DFT results

At the hybrid DFT (HSE06) level, CsLiSeO3·2H2O [Cm, monoclinic] shows a computed minimum vertical gap between the valence and conduction bands of 6.28 eV and a computed E_g^SOC of 5.91 eV.
At the r2SCAN+rVV10 level, amorphous Hf48Y26Al20Zr6 oxide (remark: a learned potential made the glass) shows a c_v (harmonic, 500 K) of 0.415 J/(g K) and a c_v (harmonic, 600 K) of 0.430 J/(g K).
At the DFT (r2SCAN) level, B19 PdTi [Pmma, orthorhombic] (ε_[100] = -3.6%, uniaxial) shows a computed VBM–CBM gap of 0.00 eV.
According to hybrid DFT (HSE06), α-CuAgPO4 has a computed VBM–CBM gap of 3.00 eV.
According to DFT (r2SCAN), InAu2Zr2 [P4/mbm, tetragonal] has a ⟨ε_2^inter⟩ (800–2500 nm) of 35.
According to PBEsol+D3(BJ), NaCaLuH6 [P-6] has a V/N of 10.1 A^3/atom.
According to DFT (r2SCAN), Rb(NH3)2F [C2/c] has a distance to the convex hull of 18 meV per atom, an E_coh of 3.35 eV/atom and a calculated density of 2.32 g/cm3.
According to DFT (r2SCAN), Zn15Au2Sc2 [R-3m, rhombohedral] has an imaginary part of the interband dielectric function at 0.5 eV of 139, an imaginary part of the interband dielectric function at 0.75 eV of 64, an imaginary part of the interband dielectric function at 1 eV of 42, an imaginary part of the interband dielectric function at 1.25 eV of 29, an imaginary part of the interband dielectric function at 1.5 eV of 20 and an imaginary part of the interband dielectric function at 2 eV of 20.
According to r2SCAN+rVV10, Tl2NpCl4F2 [C2/m] has a zz component of the Tl electric-field-gradient tensor in its principal axis system of 3.09 ×10²¹ V/m², a η_Q(Tl) of 0.25, a zz component of the Cl electric-field-gradient tensor in its principal axis system of 4.31 ×10²¹ V/m², a η_Q(Cl) of 0.99, a size of the Cl NMR quadrupolar coupling C_Q of 8.51 MHz and a position of the highest-frequency peak in the chlorine NQR spectrum of 4.90 MHz.
According to DFT (r2SCAN), Ti4V3Mn5 [Amm2] has a logarithmic volume derivative of the magnetic moment of 2.57 and a bulk modulus B of 109 GPa.
According to r2SCAN+rVV10, Hf18.6Al13.7Nb2.8O64.9 glass (remark: a learned potential made the glass) has an average BEC of Al of 3.02 e, an average BEC of Hf of 4.85 e, an average BEC of Nb of 5.38 e and an average BEC of O of -2.26 e.
According to r2SCAN+rVV10, N2O4 [P2_1/c, monoclinic] has a V/N of 12.2 A^3/atom. Experiment gives it a volume of 13.54 Å³/atom (228 K, diffraction).
According to DFT (r2SCAN), Sn3PdY4 [Pmm2, orthorhombic] has a shear modulus μ of 34.5 GPa, a Young's modulus of 89.4 GPa, a transverse contraction ratio of 0.29, a calculated density of 6.41 g/cm3, a bulk modulus B of 72.4 GPa and a universal anisotropy of 0.99.
According to vdW-DF-cx, ZrRu2Si3 [I4/mmm] has a density of states within about 0.4 eV of the Fermi energy of 0.685 states/eV per atom.
At the r2SCAN+rVV10 level, the (101) surface of Cu2ZnGaTe4 [I-42m] (ending in half a plane of Zn over Te) shows a mean in-plane tensile surface stress of 0.5 N/m.
At the DFT (r2SCAN) level, Y3GeOS [P2_1/m, monoclinic] shows a zz component of the Ge electric-field-gradient tensor in its principal axis system of 5.99 ×10²¹ V/m², a η_Q(Ge) of 0.20, a size of the Ge NMR quadrupolar coupling C_Q of 28.4 MHz, a position of the highest-frequency peak in the germanium NQR spectrum of 4.71 MHz, a zz component of the O electric-field-gradient tensor in its principal axis system of 0.44 ×10²¹ V/m² and a η_Q(O) of 0.11.